Computed values

1. CaHgO2 (space group R-3m), +4.5% uniaxial strain along [11-20], other dimensions held: DFT-PBEsol calculated band-gap energy 2.33 eV
2. C<sub>15</sub>H<sub>18</sub>N<sub>4</sub> (space group P-1, no. 2): r²SCAN+rVV10 ΔE<sub>f</sub> -0.04 eV per atom
3. As1 Cr1 O6 Rh1 (space group P-31c, no. 163): r²SCAN+U V<sub>zz</sub>(As) 1.43 ×10²¹ V/m², EFG asymmetry (As) 0.00, magnitude of e²qQ/h at the As site 10.7 MHz, highest NQR transition frequency for As 5.36 MHz, V<sub>zz</sub>(O) -10.8 ×10²¹ V/m², EFG asymmetry (O) 0.99
4. Lu3 O12 Sb5 (space group I-43m, no. 217): DFT-HSE06 calculated band-gap energy 4.21 eV
5. HfAs (space group R3m), neutral As vacancy (site 2 of 2), 28-atom cell: DFT-r2SCAN average outward displacement of the defect's nearest neighbors -0.098 Å, largest atomic shift in the host crystal 0.151 Å
6. intermetallic CrSn<sub>2</sub> (space group Fddd, no. 70): DFT-r2SCAN lattice parameter a 5.387 Å, b lattice parameter 9.241 Å, c-axis lattice parameter 18.29 Å, density ρ 8.447 g/cc, mean nearest-neighbour distance 2.734 Å; vs measured: a = 5.424, b = 9.428, c = 18.47 Å (diffraction, on the paper's own axes)
7. Pd2Zn2In (space group P4/mbm): DFT-r2SCAN Pd–Zn nearest-neighbor distance 2.61 Å, Pd–In nearest-neighbor distance 2.74 Å
8. As1 Cl6 K1 Rb1 (space group P312, no. 149): r²SCAN+rVV10 mean atoms-in-molecules (AIM) basin volume for Rb 29.3 Å^3, mean atoms-in-molecules (AIM) basin volume for K 21.2 Å^3, mean atoms-in-molecules (AIM) basin volume for As 11.8 Å^3, mean atoms-in-molecules (AIM) basin volume for Cl 34.1 Å^3
9. alpha-boron: PET-OMAD-S (machine-learned potential) isotropic shear modulus μ (Hill approximation) 210.7 GPa, VRH Young's modulus 464.6 GPa, elastic stiffness constant C<sub>11</sub> 449.5 GPa, elastic stiffness constant C<sub>12</sub> 60.67 GPa, elastic stiffness constant C<sub>13</sub> 42.70 GPa, elastic stiffness constant C<sub>33</sub> 569.1 GPa; vs measured: B (β, R-3m): Young's modulus 440 GPa; B (β-rhombohedral (R-105), R-3m): shear modulus 203 GPa (sound velocity)
10. ScHf3 (space group Pmm2): DFT-r2SCAN calculated band-gap energy 0.00 eV
11. AlN(10-10) with a CuTe overlayer: DFT-r2SCAN interfacial energy σ 1.90 J m-2
12. intermetallic Pd<sub>7</sub>InSn<sub>2</sub> (space group I4/mmm, no. 139): DFT-r2SCAN K<sub>0</sub> 139 GPa
13. KCl(001)/Ir(111) interface: r²SCAN+rVV10 (remark: this method failed a lab check: a work of adhesion's change between two substrates) interfacial work of separation 0.46 J m-2, work of adhesion (capped at twice the metal surface energy) 0.46 J m-2, wetting angle 147 degrees
14. MoWO<sub>6</sub> (molybdenum tungsten oxide) (space group Pma2, no. 28): DFT (LDA) (remark: doubtful: it includes the strain energy of another functional's geometry) excess enthalpy over a mechanical mixture of Pbcm WO<sub>3</sub> and Pbcm MoO<sub>3</sub> 2.237 meV atom⁻¹
15. Na<sub>3</sub>PuHf<sub>2</sub>Te<sub>6</sub> (sodium plutonium hafnium telluride) (space group C2/m, no. 12): r²SCAN+rVV10 density of states at the Fermi level with spin-orbit coupling 0.40 per eV per atom
16. P2 Sb1 (space group C2/m, no. 12): r²SCAN+rVV10 perceptual lightness L* 72, CIELAB a* (+ red, − green) 1, CIELAB b* 3, CIELAB chroma C* 3
17. Ag1 Bi2 Cu1 S2 Te2 (space group C2, no. 5): r²SCAN+D4 ΔE<sub>f</sub> -0.16 eV per atom
18. Sc2Cu2C (space group R-3m): DFT-PBEsol frequency of the lowest Γ-point optical mode (negative values denote imaginary frequencies) 91.84 cm⁻¹
19. intermetallic VW<sub>3</sub>Cr<sub>2</sub> (space group P4/mmm, no. 123): DFT-r2SCAN ω<sub>p</sub> 5.85 eV, rms electron group velocity at E<sub>F</sub> 5.84 ×10⁵ m/s, ρ<sub>0λ</sub> product 9.35 ×10⁻¹⁶ Ω m², plasma frequency along the direction where it is lowest 5.67 eV, maximum plasma energy ħω_p 5.94 eV, ρλ product along the best axis 9.32 ×10⁻¹⁶ Ω m²
20. cubic rubidium calcium fluoride: DFT-r2SCAN band center of the strongest IR absorption 417 cm⁻¹, IR intensity of the most intense mode 686 km/mol, total integrated IR intensity 1136 km/mol, frequency of the highest polar LO mode 501 cm⁻¹
21. intermetallic YZnGa (space group P-6m2, no. 187): DFT-r2SCAN V<sub>zz</sub>(Y) -1.79 ×10²¹ V/m², EFG asymmetry (Y) 0.00, V<sub>zz</sub>(Zn) 5.33 ×10²¹ V/m², EFG asymmetry (Zn) 0.00, magnitude of e²qQ/h at the Zn site 15.7 MHz, highest NQR transition frequency for Zn 4.72 MHz
22. Mg<sub>3</sub>CdS<sub>4</sub> (magnesium cadmium sulfide) (space group P-43m, no. 215), at T = 600 K: DFT-r2SCAN 50% thermal conductivity accumulation frequency 46 cm⁻¹, 90% thermal conductivity accumulation frequency 152 cm⁻¹
23. As1 In1 S1 (space group P2<sub>1</sub>/m, no. 11), at T = 300 K: r²SCAN+rVV10 grain-interior phonon thermal conductivity parallel to a at 100 nm grain size 1.4 W m⁻¹ K⁻¹, κ<sub>L</sub> along b in a single 100 nm grain 1.9 W m⁻¹ K⁻¹, lattice thermal conductivity κ<sub>L</sub> of an individual 100 nm crystallite along the c axis 0.81 W m⁻¹ K⁻¹
24. AgNiPtO4 (space group Imma): r²SCAN+U calculated width of the forbidden gap in the insulating spin sub-band 1.85 eV
25. CdSiP2 (space group I-42d): GW (G₀W₀@r²SCAN) calculated smallest valence-to-conduction band separation at the same k-point 2.17 eV, quasiparticle weight at the valence band maximum 0.77, quasiparticle renormalization factor Z at the CBM 0.80, bandgap calculated with spin–orbit coupling (SOC) 2.17 eV, calculated direct gap E<sub>g</sub>,dir with spin-orbit coupling included 2.17 eV; vs measured: smallest direct gap 2.75 eV (chalcopyrite, 300 K, A, B, C transitions unresolved, electroreflectance), band gap 2.2 eV
26. Zn3Cd5SeTe7 (space group Pmm2): DFT-HSE06 calculated band-gap energy 1.56 eV
27. RbCuC2 (space group P4/mmm): PET-MAD-S 1.6+D3(BJ) (machine-learned potential) elastic stiffness constant C<sub>44</sub> 1.59 GPa, ν<sub>VRH</sub> 0.283
28. Ag1 Al4 Cu1 Ni1 Pt1 (space group Pmmm, no. 47): DFT-PBEsol density ρ 8.142 g/cc, mean nearest-neighbour distance 2.568 Å, lattice parameter a 2.994 Å, b lattice parameter 5.982 Å, c-axis lattice parameter 6.071 Å, average distance from the Cu site to its 8 nearest neighbors 2.529 Å
29. Cs3 S3 Sb1 (space group R3m, no. 160): DFT-r2SCAN electron effective mass m* 0.79 m_0
30. Hf<sub>2</sub>Ti<sub>2</sub>Cr<sub>3</sub>N<sub>7</sub> (hafnium titanium chromium nitride) (space group R3m, no. 160), under an applied pressure of 3 GPa: PBEsol+DMFT largest paramagnetic-state d-shell local moment at long times 1.901 μ_B, maximum short-time (τ = 0) d-shell moment 2.434 μ_B
31. intermetallic ErFeZn<sub>2</sub> (space group P1, no. 1): DFT-r2SCAN V/N 17.5 Å3/atom
32. thortveitite-type Sc2Ge2O7 (space group C2/m), +0.75% biaxial strain in the (100) plane: DFT-PBEsol frequency of the lowest Γ-point optical mode (negative values denote imaginary frequencies) -62.61 cm⁻¹